{"formula": "tetragonal YNiRuGa2", "sg": "I-4m2", "xc": "r2SCAN meta-GGA", "minimum nickel–gallium bond distance d_min [Å]": 2.40, "minimum ruthenium–gallium bond distance d_min [Å]": 2.40, "minimum yttrium–gallium bond distance d_min [Å]": 3.18}
{"formula": "diamond-cubic Ge", "sg": "Fd-3m", "case": "In on Ge's site", "xc": "r2SCAN with HSE06 band edges", "no. of unpaired electrons for defect charge 0": 1, "no. of unpaired electrons for defect charge -1": 0.00}
{"formula": "tetragonal Fe7Pd", "sg": "I4/mmm", "xc": "r2SCAN+rVV10", "DOS within ~0.2 eV of EF [states/eV per atom]": 0.412, "spin polarization ratio near the Fermi energy [%]": -38.61, "highest spin magnetic moment among all atomic sites [μ_B]": 2.981}
{"formula": "wurtzite aluminum nitride", "sg": "P6_3mc", "case": "CB electrons", "xc": "HSE06 with spin–orbit coupling", "Seebeck coefficient S at T = 900 K and doping concentration 1e+18 cm⁻³ [μV/K]": -486, "Seebeck coefficient S at T = 900 K and doping concentration 1e+19 cm⁻³ [μV/K]": -291, "Seebeck coefficient S at T = 900 K and doping concentration 1e+20 cm⁻³ [μV/K]": -123}
{"formula": "tetragonal TiRh", "case": "biaxial ε∥ = -2%, (001) plane", "measured": "unstrained TiRh (phase not stated): band gap 0 eV (a metal, no gap)", "xc": "GW (G0W0 from PBEsol)", "calculated Eg [eV]": 0.00}
{"formula": "P-3m1 lanthanum oxysulfide (0001) deposited on I-42d silver gallium selenide (101)", "xc": "r2SCAN+rVV10 with HSE06 band edges", "Ev(La2O2S) - Ev(AgGaSe2) [eV]": -0.32, "Ec(La2O2S) - Ec(AgGaSe2) [eV]": 2.37}
{"formula": "monoclinic Ag2ZnSiO4", "sg": "Pc", "xc": "r2SCAN meta-GGA", "energy separation between the two highest valence bands [eV]": 0.00}
{"formula": "monoclinic Dy3Fe2B10", "sg": "P2/m", "case": "double counting: fixed, bands: r2scan, kelvin: 600, wavelength: 5000", "xc": "r2SCAN+DMFT at 600 K with a fixed double counting", "remark": "4f levels left out", "paramagnetic gap from the DMFT optics calculation [eV]": 0.0, "DMFT-calculated reflectivity R at λ = 5000 nm [%]": 84, "DMFT-calculated linear absorption coefficient for 5000 nm light [per μm]": 25.5, "∫σ_DMFT(ω)dω/∫σ_band(ω)dω for ħω below 0.5 eV [%]": 96, "DMFT solar absorptance of a flat surface [%]": 52, "visible light transmittance of a 10 nm metal film (DMFT) [%]": 29}
{"formula": "cubic Cs4Ag3CuF12", "sg": "Im-3m", "xc": "HSE06 hybrid DFT", "calculated Eg [eV]": 0.00}
{"formula": "monoclinic GaAl2N3", "sg": "Cc", "case": "native N interstitial, at the defect's most favorable μ limit", "xc": "r2SCAN with HSE06 band edges", "remark": "further charges may be stable", "ΔHf (EF = E_VBM + Eg/2) [eV]": 5.82}
{"formula": "hexagonal Nb2IrGa3", "sg": "P6_3/mmc", "xc": "r2SCAN meta-GGA", "mean atoms-in-molecules (AIM) charge on Nb [e]": 0.85, "mean atoms-in-molecules (AIM) charge on Ir [e]": -1.67, "mean atoms-in-molecules (AIM) charge on Ga [e]": -0.01}
{"formula": "Y3Sc4Ga4", "sg": "Immm", "xc": "r2SCAN meta-GGA", "largest local spin moment inside an integration sphere [μ_B]": 0.26}
{"formula": "monoclinic Ba2V3O9", "sg": "P2_1", "xc": "AM05", "remark": "doubtful: it includes the strain energy of another functional's geometry", "formation enthalpy [eV per atom]": -2.80}
{"formula": "A15 niobium-germanium (111)", "xc": "r2SCAN meta-GGA", "γ_surf [J/m2]": 2.03}
{"formula": "tetragonal Ca2MgAu3Ge4", "sg": "P-4m2", "xc": "r2SCAN meta-GGA", "magnitude of the Mg quadrupole coupling constant [MHz]": 3.66, "maximum magnesium nuclear quadrupole resonance (NQR) frequency [MHz]": 1.10}
{"formula": "Y3Cu2In9", "sg": "Immm", "xc": "r2SCAN meta-GGA", "compression modulus [GPa]": 67}
{"formula": "P6_3/mmc Nb2AlC(0001) on top of P-3m1 Ge2As2Te5(0001)", "xc": "r2SCAN+rVV10", "d_min (film–substrate) [Å]": 2.70, "interfacial dipole shift [eV]": 0.458}
{"formula": "tetragonal Sc4IrPd3", "sg": "P4/mmm", "xc": "r2SCAN meta-GGA", "plasma frequency ωp [eV]": 5.38, "r.m.s. Fermi speed [×10⁵ m/s]": 5.76, "figure of merit ρ0λ [×10⁻¹⁶ Ω m²]": 10.6, "smallest intraband plasma frequency [eV]": 5.33, "Drude plasma energy (maximum over directions) [eV]": 5.40, "ρλ product along the best axis [×10⁻¹⁶ Ω m²]": 10.1}
{"formula": "Sr2Pd3Zn6", "sg": "P-62m", "xc": "r2SCAN meta-GGA", "interband ε2 at 0.5 eV": 92, "interband ε2 at 0.75 eV": 46, "interband ε2 at 1 eV": 26, "interband ε2 at 1.25 eV": 31, "interband ε2 at 1.5 eV": 23, "interband ε2 at 2 eV": 14}
{"formula": "triclinic Zr5Mn7", "sg": "P-1", "xc": "r2SCAN meta-GGA", "formation enthalpy [eV per atom]": -0.10}
{"formula": "EuFe2B6", "sg": "Immm", "xc": "r2SCAN meta-GGA", "volume [Å3/atom]": 9.1}
{"formula": "trigonal Cs2KYNb2O8", "sg": "P3m1", "xc": "DFT (PBEsol)", "VRH shear modulus G [GPa]": 24.30, "polycrystalline Young's modulus (Hill) [GPa]": 61.34, "maximum zone-centre vibrational frequency of the computational cell [cm^-1]": 879.0, "Poisson's ratio (Voigt–Reuss–Hill average)": 0.262, "longitudinal acoustic velocity (polycrystalline average) [km/s]": 4.149, "speed of sound (shear waves, polycrystal) [km/s]": 2.355}
{"formula": "monoclinic CsH5I2O6F4", "sg": "P2_1/c", "measured": "volume 13.66 Å³/atom (296 K, diffraction)", "xc": "r2SCAN meta-GGA", "volume [Å3/atom]": 13.8}
{"formula": "rhombohedral In8Ga6Sn", "sg": "R-3", "xc": "r2SCAN meta-GGA", "interband ε2 at 3 eV": 7.5, "interband ε2 at 5 eV": 1.9}
{"formula": "monoclinic zinc tungstate", "sg": "P2/c", "xc": "r2SCAN meta-GGA", "CBM shift per unit temperature at 300 K excluding lattice expansion [meV/K]": -0.14, "zero-point renormalization of the conduction band minimum at fixed lattice parameters [meV]": -172, "fixed-lattice ΔE_CBM(300 K) [meV]": -194}
{"formula": "ZnAu2O4", "sg": "I41/amd", "xc": "r2SCAN meta-GGA", "magnitude of the O quadrupole coupling constant [MHz]": 9.99, "maximum oxygen nuclear quadrupole resonance (NQR) frequency [MHz]": 2.99}
{"formula": "cubic RhPdAs", "sg": "F-43m", "xc": "r2SCAN meta-GGA", "volume [Å3/atom]": 16.0}
{"formula": "YRu2P2", "sg": "I4/mmm", "xc": "HSE06 hybrid DFT", "remark": "without LO-TO splitting", "ω_max(Γ) [cm^-1]": 436}
{"formula": "orthorhombic MgScB4", "sg": "Pmmm", "case": "superlattice with 1/1 periodicity", "xc": "HSE06 hybrid DFT", "calculated Eg [eV]": 0.00}
{"formula": "Ir2CoSi", "sg": "Cmcm", "xc": "r2SCAN meta-GGA", "shear modulus G [GPa]": 109, "E [GPa]": 285, "Poisson's ratio ν": 0.31, "density ρ [g/cm3]": 15.1, "K [GPa]": 248, "universal elastic anisotropy index": 0.33}
{"formula": "orthorhombic indium vanadate", "sg": "Pnc2", "case": "at a temperature of 300 K", "xc": "r2SCAN meta-GGA", "κph ∥ a [W/mK]": 8.0, "lattice thermal conductivity along the b axis [W/mK]": 5.5, "lattice thermal conductivity κl in the c direction [W/mK]": 3.3}
{"formula": "rhombohedral Ti3V3Ir2", "sg": "R32", "xc": "r2SCAN meta-GGA", "remark": "metallic, and in good metals electrons carry most of the heat", "Pugh's ratio B/G": 2.28, "longitudinal acoustic velocity [km/s]": 5.64, "shear sound velocity [km/s]": 2.97, "Debye velocity [km/s]": 3.32, "T_Debye [K]": 405, "κph,min [W/mK]": 1.1}